PET-OMat-S (machine-learned potential) gives Pt₂Pd₂SiGe in P4/nmm, tetragonal (2 + 2 superlattice) a formation energy per atom of -0.54 eV/atom. DFT (r2SCAN) predicts that CdIn₂SiAs₄ in I-4, tetragonal has a formation energy per atom of -0.28 eV/atom. PBE+D3 gives C15 ScNi₂ a formation energy per atom of -0.55 eV/atom. In experiments on ScNi2 (Fd-3m), the formation enthalpy is -129 kJ/mol (by direct synthesis calorimetry). DFT (r2SCAN) gives Y₂AuAl₆Ge₄ in R-3m, rhombohedral a formation energy per atom of -0.50 eV/atom.